DFT results

r2SCAN run on CoUAs2(102) slab in P4/nmm finished: vacuum work function = 3.86 eV
LDA run on ScYAs(100) slab in P4/nmm, film thickness 6.1 Å finished: vacuum work function = 3.57 eV
r2SCAN run on InV2O5 in Cmcm, (110) surface finished: vacuum work function = 4.11 eV
r2SCAN run on NiZr5Sb3(10-10) slab in P6_3/mcm, spin polarization neglected finished: vacuum work function = 4.10 eV
r2SCAN run on SnIrMg2(10-10) slab in P6_3/mmc finished: vacuum work function = 4.05 eV
r2SCAN run on Co3S4(111) slab in Fd-3m, half a plane of Co termination above S finished: vacuum work function = 5.62 eV
r2SCAN run on Ir2CaSi2(101) slab in I4/mmm, half a plane of Ca termination above Ir finished: vacuum work function = 3.15 eV
r2SCAN run on Ti2CN(110) slab in P4/mmm, Ti2CN termination above Ti2CN finished: vacuum work function = 3.47 eV
r2SCAN run on 2H AlCu3 martensite(010) slab, half a plane of Cu termination above CuAl finished: vacuum work function = 4.53 eV
r2SCAN run on Ir3NiSc4(116) slab in I4/mmm finished: vacuum work function = 3.77 eV
r2SCAN run on stannite Cu2MnSnSe4 in I-42m, (110) surface, ending in 0.5 Se (out of Cu2Se2) over MnSnSe2 finished: vacuum work function = 5.42 eV
r²SCAN+rVV10 run on ordered AgTe0.5Se1.5(13-2) slab in Cc, Ag2TeSe3 termination above Ag2TeSe3 finished: vacuum work function = 5.11 eV
r2SCAN run on WMoFeB2 in Imm2, (001) surface, ending in W over Mo finished: vacuum work function = 4.86 eV
HSE06 run on LaRhAl2, (001) film, about 11 Å thick (on the ordered crystal's own axes) finished: vacuum work function = 3.91 eV
r2SCAN run on Zr2YN3(01-12) slab in P-3m1 finished: vacuum work function = 1.81 eV
r2SCAN run on HfZr3Ga2 in Fmm2, (111) surface, ending in Zr over Ga and Hf finished: vacuum work function = 3.62 eV
r2SCAN run on Mo2WO8(0001) slab in P-3m1 finished: vacuum work function = 5.86 eV
r2SCAN run on VTi4N4(310) slab in I4/m finished: vacuum work function = 2.95 eV
r2SCAN run on Ca3SiO in Pm-3m, (100) surface, ending in half a plane of Ca2O over CaSi (remark: The ionisation energy lies outside the usual range, so it may be wrong) finished: vacuum work function = 1.73 eV
r2SCAN run on E-Al18Cr2Mg3(111) slab, Mg termination above 3 Al finished: vacuum work function = 4.15 eV
r2SCAN run on Ru2O5(20-1) slab in C2/c finished: vacuum work function = 6.49 eV
r2SCAN run on TaW in Imma, (001) surface, ending in W over Ta finished: vacuum work function = 4.88 eV
r2SCAN run on L21 AlZrPd2(100) slab, ZrAl termination above 2 Pd finished: vacuum work function = 3.71 eV
PBEsol run on PtSn4 in Ccce, (010) surface finished: vacuum work function = 4.16 eV [measured: PtSn4 (orthorhombic PtSn4, Ccce): work function 4.7 eV (film, (010) face, photoemission secondary electron cut-off)]